[experimental] TbMgNi4 (F-43m, Z = 4, 295 K, powder X-ray diffraction): unit-cell volume = 346 Å³
[experimental] DyInCo4 (F-43m, 24 atoms per cell, 300 K, powder X-ray diffraction): unit-cell volume = 356 Å³
[experimental] Bi2Se3 (rhombohedral layered, R-3m, hexagonal axes, Z = 3, single crystal, hexagonal setting, X-ray diffraction): unit-cell volume = 424 Å³
[experimental] HoPdIn (Fe2P type, P-62m, Z = 3): unit-cell volume = 191 Å³
[experimental] RbBF4 (Pnma, Z = 4, diffraction): unit-cell volume = 367 Å³
[experimental] C4H6O4N3Cl (P21/c, Z = 4, 298 K, diffraction): unit-cell volume = 749 Å³
[experimental] Mo2H10C3Cl4O5 (P212121, Z = 4, 100 K, diffraction): unit-cell volume = 1350 Å³
[experimental] Mg24Y5 (A12, I-43m, Z = 2): unit-cell volume = 1440 Å³